Simulation summary

Y4CuAg2Zn [R-3m] by r2SCAN (remark: metallic, and in good metals electrons carry most of the heat) -> bulk over shear modulus 2.16, longitudinal sound speed 4.25 km/s, transverse sound speed 2.28 km/s, mean sound speed 2.54 km/s, Debye temperature 267 K, minimum lattice thermal conductivity 0.61 W/(m K)
AlCo2Pr2 [Immm] by r2SCAN (remark: metallic, and in good metals electrons carry most of the heat) -> bulk over shear modulus 3.06, longitudinal sound speed 3.85 km/s, transverse sound speed 1.84 km/s, mean sound speed 2.06 km/s, Debye temperature 223 K, minimum lattice thermal conductivity 0.55 W/(m K)
BaPbB2O6 [R-3] by r2SCAN -> bulk over shear modulus 2.77, longitudinal sound speed 5.05 km/s, transverse sound speed 2.49 km/s, mean sound speed 2.80 km/s, Debye temperature 348 K, minimum lattice thermal conductivity 0.97 W/(m K)
Cu3Ga7 [Im-3m] by r2SCAN (remark: metallic, and in good metals electrons carry most of the heat) -> bulk over shear modulus 3.23, longitudinal sound speed 4.14 km/s, transverse sound speed 1.94 km/s, mean sound speed 2.18 km/s, Debye temperature 259 K, minimum lattice thermal conductivity 0.71 W/(m K)
Pt4Pd3W [I4/mmm] by r2SCAN (remark: metallic, and in good metals electrons carry most of the heat) -> bulk over shear modulus 2.80, longitudinal sound speed 4.50 km/s, transverse sound speed 2.21 km/s, mean sound speed 2.48 km/s, Debye temperature 299 K, minimum lattice thermal conductivity 0.81 W/(m K)
tetragonal BiOCl [P4/nmm] by r2SCAN+rVV10 -> bulk over shear modulus 1.79, longitudinal sound speed 3.71 km/s, transverse sound speed 2.10 km/s, mean sound speed 2.34 km/s, Debye temperature 263 K, minimum lattice thermal conductivity 0.63 W/(m K) [experiment: Debye temperature 205 K (single crystal, calorimetric, relaxation calorimetry)]
SnGe4Te4Se [R3m] by r2SCAN+rVV10 -> bulk over shear modulus 1.42, longitudinal sound speed 3.47 km/s, transverse sound speed 2.09 km/s, mean sound speed 2.31 km/s, Debye temperature 229 K, minimum lattice thermal conductivity 0.47 W/(m K)
Ta4Au [Fmmm] by r2SCAN (remark: metallic, and in good metals electrons carry most of the heat) -> bulk over shear modulus 4.02, longitudinal sound speed 3.93 km/s, transverse sound speed 1.70 km/s, mean sound speed 1.92 km/s, Debye temperature 219 K, minimum lattice thermal conductivity 0.60 W/(m K)
HgCo(SCN)4 [I-4] by r2SCAN -> bulk over shear modulus 2.04, longitudinal sound speed 2.26 km/s, transverse sound speed 1.23 km/s, mean sound speed 1.37 km/s, Debye temperature 150 K, minimum lattice thermal conductivity 0.35 W/(m K)
Ag5SrTe4 [Immm] by r2SCAN+rVV10 (remark: metallic, and in good metals electrons carry most of the heat) -> bulk over shear modulus 5.56, longitudinal sound speed 2.82 km/s, transverse sound speed 1.07 km/s, mean sound speed 1.22 km/s, Debye temperature 120 K, minimum lattice thermal conductivity 0.30 W/(m K)
Al4Pt2Ru [R-3m] by r2SCAN (remark: metallic, and in good metals electrons carry most of the heat) -> bulk over shear modulus 1.90, longitudinal sound speed 5.70 km/s, transverse sound speed 3.17 km/s, mean sound speed 3.53 km/s, Debye temperature 425 K, minimum lattice thermal conductivity 1.1 W/(m K)
lithium vanadyl phosphate (LiVO(PO4)) [P-1] by r2SCAN+U -> bulk over shear modulus 1.73, longitudinal sound speed 6.96 km/s, transverse sound speed 3.98 km/s, mean sound speed 4.42 km/s, Debye temperature 599 K, minimum lattice thermal conductivity 1.7 W/(m K)
PtBa [Cmcm] by r2SCAN (remark: metallic, and in good metals electrons carry most of the heat) -> bulk over shear modulus 2.60, longitudinal sound speed 2.75 km/s, transverse sound speed 1.39 km/s, mean sound speed 1.55 km/s, Debye temperature 150 K, minimum lattice thermal conductivity 0.32 W/(m K)
Fe3CrTi4 [P4/mmm] by r2SCAN (remark: metallic, and in good metals electrons carry most of the heat) -> bulk over shear modulus 1.78, longitudinal sound speed 6.92 km/s, transverse sound speed 3.92 km/s, mean sound speed 4.36 km/s, Debye temperature 551 K, minimum lattice thermal conductivity 1.5 W/(m K)
Mn4CuO8 [C2/m] by r2SCAN+U -> bulk over shear modulus 1.52, longitudinal sound speed 5.58 km/s, transverse sound speed 3.30 km/s, mean sound speed 3.66 km/s, Debye temperature 480 K, minimum lattice thermal conductivity 1.3 W/(m K)
AuPtV6 [Pm-3] by r2SCAN (remark: metallic, and in good metals electrons carry most of the heat) -> bulk over shear modulus 1.81, longitudinal sound speed 5.57 km/s, transverse sound speed 3.14 km/s, mean sound speed 3.49 km/s, Debye temperature 430 K, minimum lattice thermal conductivity 1.1 W/(m K)